Calculated properties

| compound | symmetry | system | method | remark | result | experiment |
|---|---|---|---|---|---|---|
| tau-Co23B6 | - | - | DFT (r2SCAN) | - | maximum on-site magnetic moment 2.23 μ_B; J_s 1.44 T; magnitude of the spin polarization at the Fermi level 54 %; min(E_non-FM) − E_FM 23 meV per magnetic atom | - |
| hexagonal Na2Fe3Ni9As7 | P-6, no. 174 | double counting: fixed, kelvin: 600 | PBEsol+DMFT at 600 K with a fixed double counting | - | smaller of the magnetic-ion shares of the valence and conduction band edge states in DMFT, taken as 0 when no gap exists or a wide band sets it 0.0 % | - |
| cubic RbBiO3 | Pm-3m, no. 221 | - | r2SCAN, for the best-conducting or the mean polarisation | - | lowest plasmon energy (best-conducting or mean polarization) 23.51 eV | - |
| AgSbCl | P-3m1 | compare: mixture | RPBE against the same mixture | - | RPBE energy relative to the mixture of competing phases 70 meV per atom | - |
| La2Co2O5 | Pnma | transition: Néel | r2SCAN+U fit to orders, Monte Carlo | - | Néel temperature from energy mapping 173 K | - |
| hexagonal Ta2BeB6 | P6/mmm, no. 191 | without spin polarization | DFT (r2SCAN) | - | formation energy -0.42 eV atom⁻¹ | - |
| Na3YO3 | Pm-3m | - | hybrid DFT (HSE06) | - | computed smallest direct gap 3.19 eV | - |
| SnPt2SSe5 | - | sheet | DFT (PBEsol) | doubtful: the k-points may have missed a band edge, or a crossing of bands | EA 4.57 eV | - |
| tetragonal MgIr5Zn2B2 | P4/mbm, no. 127 | - | DFT (r2SCAN) | - | magnetization M 0.00 μB/atom | - |
| graphite (carbon) | P6_3/mmc, no. 194 | - | DFT-LDA | - | volume 8.6 Å^3/atom | volume 8.82 Å³/atom (diffraction) |
| monoclinic VPtS2Se2 | Pm, no. 6 | - | PBE+D3(BJ) | - | average distance from the V site to its 6 nearest neighbors 2.440 Å | - |
| Hg2NbCl7 | Cc | - | an optimally tuned hybrid (PBE-based, with a spin-orbit correction) | - | computed optimally tuned hybrid-functional separation between the lowest direct gap and the fundamental gap 0.13 eV | - |
| IrCuAl2 | P4/mmm | (110) surface, 12.6 Å film | DFT (PBEsol) | doubtful | DOS near E_F (about ±0.2 eV) 0.358 states/eV per atom | - |
| PbSb2O6-type calcium metaantimonate | P-31m, no. 162 | - | hybrid DFT (HSE06) | - | magnetization M 0.00 μB/atom | - |
| KYGe4 | R-3m | - | phonons alone in PBEsol, at 300 K | - | 300 K mean free path of conduction electrons 10.5 nm | - |
| cubic Fe4CoNi3Al8 | Pm-3m, no. 221 | - | DFT (PBE) | - | bulk modulus 164 GPa | - |
| tetragonal Ba3Sc2O5Cl2 | I4/mmm, no. 139 | - | optB86b-vdW | - | volume 18.0 Å^3/atom | - |
| Y(OH)2Br | P21/m | - | DFT (r2SCAN) | - | average electron effective mass 1.24 m_0 | - |
| triclinic N2IO6Br | P1, no. 1 | - | r2SCAN+D4 | - | volume 18.2 Å^3/atom | - |
| triclinic K3RhO3 | P-1, no. 2 | - | DFT (r2SCAN) | - | volume 18.0 Å^3/atom | - |
| cotunnite (PbCl2) | Pnma | (010) surface, 6.7 Å film | WC | doubtful: it includes the strain energy of another functional's geometry | γ_surf 0.21 J m⁻² | - |
| antifluorite rubidium sulfide | Fm-3m, no. 225 | ε_biax = +0.8% in the (001) plane | PBE+D3(BJ) | - | strain energy 0.458 meV per atom; mean biaxial stress (tension positive) 0.271 GPa | - |
| trigonal iridium disulfide | P-3m1, no. 164 | - | DFT (r2SCAN) | - | formation energy -0.38 eV atom⁻¹ | IrS2 (Pnma): formation enthalpy -138 kJ/mol |
| WC-type niobium nitride | - | - | DFT (PBEsol) | doubtful | ab-plane electron-phonon resistivity at 300 K 27.41 μΩ-cm; ρ_c (phonon-limited, 300 K) 39.01 μΩ-cm; electron-phonon coupling constant λ 0.101; conduction-electron mean free path at 300 K 21.27 nm | NbN (Fm-3m): electron–phonon coupling constant 0.906 (by McMillan's formula); NbN (fcc, Fm-3m): resistivity 78 μΩ cm; NbN (phase not stated): resistivity 60 μΩ cm (300 K, prepared by powder nitridation) |
| hexagonal ZnMoN2 | P6_3mc, no. 186 | - | DFT (r2SCAN) | - | density 7.52 g cm⁻³; formation energy with respect to competing phases 15 meV per atom; E_coh 4.59 eV atom⁻¹ | - |
| tetragonal TiTaRu2 | P4/mmm, no. 123 | - | TPSS | doubtful: it includes the strain energy of another functional's geometry | formation energy -0.55 eV atom⁻¹ | - |
| cubic perovskite CaCoH3 | - | - | DFT (PBEsol) | - | computed smallest direct gap 0.81 eV | - |
| trigonal GaAl2SbP2 | P3m1, no. 156 | - | WC | - | computed electronic band gap 0.00 eV | - |
| tetragonal Ca4CdO5 | I4/m, no. 87 | - | DFT (r2SCAN) | - | formation energy -2.85 eV atom⁻¹ | - |
| Mn3RhPd2As3 | Amm2 | - | DFT (r2SCAN) | - | volume 15.8 Å^3/atom | - |
| Cu2As | P4/nmm | - | DFT (r2SCAN) | - | DOS near E_F (about ±0.2 eV) 0.324 states/eV per atom | - |
| orthorhombic BaFeON | Cmce, no. 64 | - | DFT (r2SCAN) | - | formation energy -1.42 eV atom⁻¹ | - |